Calculated properties

We ran DFT (r2SCAN) on Ba2LaFeO6 (Fm-3m) (remark: not the ground state) and found that its polycrystalline Poisson's ratio ν (Hill average) is 0.312, its longitudinal sound speed in the polycrystalline material is 5.803 km s⁻¹, its transverse acoustic velocity v_T in polycrystalline form is 3.036 km s⁻¹ and its elastic Debye temperature θ_D is 412.0 K.
We ran DFT (PBEsol) on rock-salt RbH (Fm-3m) and found that its polycrystalline Poisson's ratio ν (Hill average) is 0.205, its longitudinal sound speed in the polycrystalline material is 2.986 km s⁻¹, its transverse acoustic velocity v_T in polycrystalline form is 1.818 km s⁻¹ and its elastic Debye temperature θ_D is 201.8 K.
When Cu4PdCa (F-43m) is calculated with hybrid DFT (HSE06), the polycrystalline Poisson's ratio ν (Hill average) is 0.318, the longitudinal sound speed in the polycrystalline material is 4.434 km s⁻¹, the transverse acoustic velocity v_T in polycrystalline form is 2.290 km s⁻¹ and the elastic Debye temperature θ_D is 309.5 K.
We ran hybrid DFT (HSE06) on NbCr3C4 (Pm-3m) and found that its polycrystalline Poisson's ratio ν (Hill average) is 0.247, its longitudinal sound speed in the polycrystalline material is 8.626 km s⁻¹, its transverse acoustic velocity v_T in polycrystalline form is 4.997 km s⁻¹ and its elastic Debye temperature θ_D is 773.4 K.
We ran DFT (r2SCAN) on cubic Al3Ti and found that its polycrystalline Poisson's ratio ν (Hill average) is 0.226, its longitudinal sound speed in the polycrystalline material is 7.976 km s⁻¹, its transverse acoustic velocity v_T in polycrystalline form is 4.747 km s⁻¹ and its elastic Debye temperature θ_D is 628.1 K. Experimentally, Al3Ti (I4/mmm) has a Poisson's ratio of 0.18. Experimentally, Al3Ti (I4/mmm) has a Debye temperature of 681 K (single crystal, 295 K, from elastic constants, ultrasonic velocities).
When RuNiSi2 (Cm) is calculated with DFT (PBEsol), the polycrystalline Poisson's ratio ν (Hill average) is 0.302, the longitudinal sound speed in the polycrystalline material is 6.974 km s⁻¹, the transverse acoustic velocity v_T in polycrystalline form is 3.717 km s⁻¹ and the elastic Debye temperature θ_D is 541.0 K.
When Ni3SnS4 (P-43m) is calculated with DFT (PBEsol), the polycrystalline Poisson's ratio ν (Hill average) is 0.294, the longitudinal sound speed in the polycrystalline material is 4.307 km s⁻¹, the transverse acoustic velocity v_T in polycrystalline form is 2.324 km s⁻¹ and the elastic Debye temperature θ_D is 304.0 K.
We ran DFT (PBEsol) on In3Ba (Pm-3m) and found that its polycrystalline Poisson's ratio ν (Hill average) is 0.238, its longitudinal sound speed in the polycrystalline material is 3.164 km s⁻¹, its transverse acoustic velocity v_T in polycrystalline form is 1.856 km s⁻¹ and its elastic Debye temperature θ_D is 198.0 K.
When La3CSb (Pm-3m) is calculated with hybrid DFT (HSE06), the polycrystalline Poisson's ratio ν (Hill average) is 0.234, the longitudinal sound speed in the polycrystalline material is 4.398 km s⁻¹, the transverse acoustic velocity v_T in polycrystalline form is 2.593 km s⁻¹ and the elastic Debye temperature θ_D is 282.5 K.